Compound, Symmetry, System, Theory, Volume [Å³/atom], observed
Zr2MoAl, "P4/mmm, #123", -, r²SCAN, 19.1, -
TiNbO4, "I4_1md, #109", -, r²SCAN+U, 11.4, -
RbLi2SnF8, P-1, -, r²SCAN, 14.6, -
KNa2PuI6, "R3, #146", -, r²SCAN+U, 42.8, -
Sn3GeO8, "Immm, #71", ε_biax = -1.6% in the (001) plane, r²SCAN, 11.1, -
Ti5C2S, "P6_3mc, #186", -, r²SCAN, 13.5, -
La2Mn2O3Te2, "I4/mmm, #139", ε_biax = -1.6% in the (100) plane, MACE-MPA-0 (machine-learned potential), 20.0, -
LaSmRh4Si4, Cmmm, +0.5% biaxial strain in the (010) plane, CHGNet 0.3.0 (machine-learned potential), 17.3, -
TiPt8, "I4/mmm, #139", +0.5% [001] uniaxial strain, EAM (force field), 15.2, unstrained TiPt8 (I4/mmm): volume 14.96 Å³/atom (diffraction)
Ga5NP3As, Imm2, -, PET-OMAD-S (machine-learned potential), 18.5, -
Mg2Sc2O5, "P6_3/mmc, #194", -3% [1-100] uniaxial strain, rigid-ion Morse (force field), 12.5, -
Ni2Hf2GeTe5, "R-3m, #166", -, r²SCAN+rVV10, 24.5, -